DFT results

[PBEsol] ZrS in P-6m2, on the lattice of TiS: lowest optical phonon at the zone centre (negative if imaginary) = 436.0 cm⁻¹
[PET-MAD-S 1.6+D3(BJ) (machine-learned potential)] zinc germanium nitride (ZnGeN2) in R-3m, -2.4% isotropic strain within the (0001) plane: lowest optical phonon at the zone centre (negative if imaginary) = 118.7 cm⁻¹, mean lattice thermal conductivity at 300 K = 11.22 W/(m K), lattice thermal conductivity across the c axis at 300 K = 12.97 W/(m K), lattice thermal conductivity along the c axis at 300 K = 7.716 W/(m K), mean lattice thermal conductivity at 300 K with a single isotope of each element = 11.58 W/(m K)
[PBE] WPtGe2 in Fm-3m: lowest optical phonon at the zone centre (negative if imaginary) = 122.1 cm⁻¹
[PBEsol] NiAs-type iron(II) telluride: lowest optical phonon at the zone centre (negative if imaginary) = 120.6 cm⁻¹
[PBEsol] BaPb2As2 in P-3m1: lowest optical phonon at the zone centre (negative if imaginary) = 50.57 cm⁻¹
[r2SCAN] AlB2-type magnesium diboride in P6/mmm, -2.4% isotropic strain within the (11-20) plane: lowest optical phonon at the zone centre (negative if imaginary) = 363.8 cm⁻¹, electron-phonon coupling constant λ = 0.626, electrons' mean free path at 300 K = 21.51 nm; vs lab value: unstrained MgB2 (P6/mmm): electron–phonon coupling constant 0.9 (by McMillan's formula, from measured Tc and average phonon energy, mu* = 0.1 assumed)
[MACE-MPA-0 (machine-learned potential)] rutile GeO2 in P42/mnm: lowest optical phonon at the zone centre (negative if imaginary) = 159.7 cm⁻¹
[PET-OMat-S (machine-learned potential)] TiVC2 in P4/mmm: lowest optical phonon at the zone centre (negative if imaginary) = 291.9 cm⁻¹
[PBEsol] beta-sodium azide, -1.6% isotropic strain within the (0001) plane: lowest optical phonon at the zone centre (negative if imaginary) = 128.7 cm⁻¹
[MACE-MPA-0 (machine-learned potential)] α-yttrium dicarbide, [001], [100] shear strain component = +0.75%: lowest optical phonon at the zone centre (negative if imaginary) = 282.9 cm⁻¹
[PBEsol] Al2GaN3 in I4/mmm: lowest optical phonon at the zone centre (negative if imaginary) = 203.5 cm⁻¹, mean electronic relative permittivity = 5.985, long-wavelength refractive index (mean over directions) = 2.446, birefringence (extraordinary less ordinary index) = -0.026; vs lab value: Al2GaN3 (alloy, P63mc): refractive index 2.174 (film, in the basal plane, prism coupling at 632.8 nm)
[PBEsol] TaW3 in Pm-3m: lowest optical phonon at the zone centre (negative if imaginary) = 99.08 cm⁻¹
[PBEsol] L11 PtCu, +3% isotropic strain within the (0001) plane: lowest optical phonon at the zone centre (negative if imaginary) = 122.6 cm⁻¹, resistivity from phonons at 300 K (in the basal plane) = 3.423 μΩ cm, resistivity from phonons at 300 K (along c) = 6.338 μΩ cm, electron-phonon coupling constant λ = 0.159, electrons' mean free path at 300 K = 24.57 nm
[PBEsol] WCo2Ag in P4/mmm, with the lattice vectors of TaCo2Ag: lowest optical phonon at the zone centre (negative if imaginary) = 55.39 cm⁻¹
[r2SCAN] cubic magnesium silicide: lowest optical phonon at the zone centre (negative if imaginary) = 266.5 cm⁻¹
[PET-OMat-S (machine-learned potential)] CoCuIn2 in Fm-3m: lowest optical phonon at the zone centre (negative if imaginary) = 96.11 cm⁻¹
[EAM (force field)] L12 TaCo3 in Pm-3m: lowest optical phonon at the zone centre (negative if imaginary) = 157.7 cm⁻¹
[PBEsol] MgMoN2 in P6_3/mmc, under 12 GPa pressure: lowest optical phonon at the zone centre (negative if imaginary) = 133.9 cm⁻¹, mean lattice thermal conductivity at 300 K = 73.18 W/(m K), lattice thermal conductivity across the c axis at 300 K = 89.94 W/(m K), lattice thermal conductivity along the c axis at 300 K = 39.65 W/(m K), mean lattice thermal conductivity at 300 K with a single isotope of each element = 95.53 W/(m K)
[PET-MAD-S 1.6 (machine-learned potential)] HfTa3C4 in P4/mmm: lowest optical phonon at the zone centre (negative if imaginary) = 71.89 cm⁻¹
[PBEsol] Al2PSb in R3m, +2.4% shear strain between [1-100] and [11-20]: lowest optical phonon at the zone centre (negative if imaginary) = 69.36 cm⁻¹
[PBE] chalcopyrite copper aluminum ditelluride: lowest optical phonon at the zone centre (negative if imaginary) = 57.16 cm⁻¹
[PBEsol] ZnCS3 in R-3c: lowest optical phonon at the zone centre (negative if imaginary) = -56.17 cm⁻¹
[PBEsol] Pt3Ni2 in P-3m1: lowest optical phonon at the zone centre (negative if imaginary) = 78.03 cm⁻¹
[r2SCAN] NbMo2 in P-3m1: lowest optical phonon at the zone centre (negative if imaginary) = 203.7 cm⁻¹